First-principles data

PET-OMAD-S (machine-learned potential) gives CuAlS2 (copper aluminum disulfide) (space group C2) (remark: without LO-TO splitting) a highest zone-center phonon of 462 cm-1. As measured, CuAlS2 (I-42d) has a highest zone-centre phonon of 446 cm⁻¹ (single crystal, 300 K, Raman scattering).
r²SCAN with HSE06 band edges gives Cl on O's site in Cd2P6O17 (space group P21/c) (site 4e at 0.45 0.64 0.58, in the growth that favours it most) (remark: By its imaginary polar vibration the perfect crystal would distort at 0 K, and these numbers are for the undistorted form) a formation energy with Fermi level in mid gap of 1.02 eV.
r2SCAN meta-GGA gives LaMg15 (space group P-6m2) a bulk modulus of 37 GPa.
r2SCAN meta-GGA predicts that Sc10PdAg3 (space group P6_3/mmc) has a field gradient Vzz (Pd) of 22.0 ×10²¹ V/m², a field gradient's asymmetry (Pd) of 0.00, a quadrupole coupling size (Pd) of 352 MHz, a highest NQR line (Pd) of 105 MHz, a field gradient Vzz (Ag) of -7.07 ×10²¹ V/m² and a field gradient's asymmetry (Ag) of 0.71.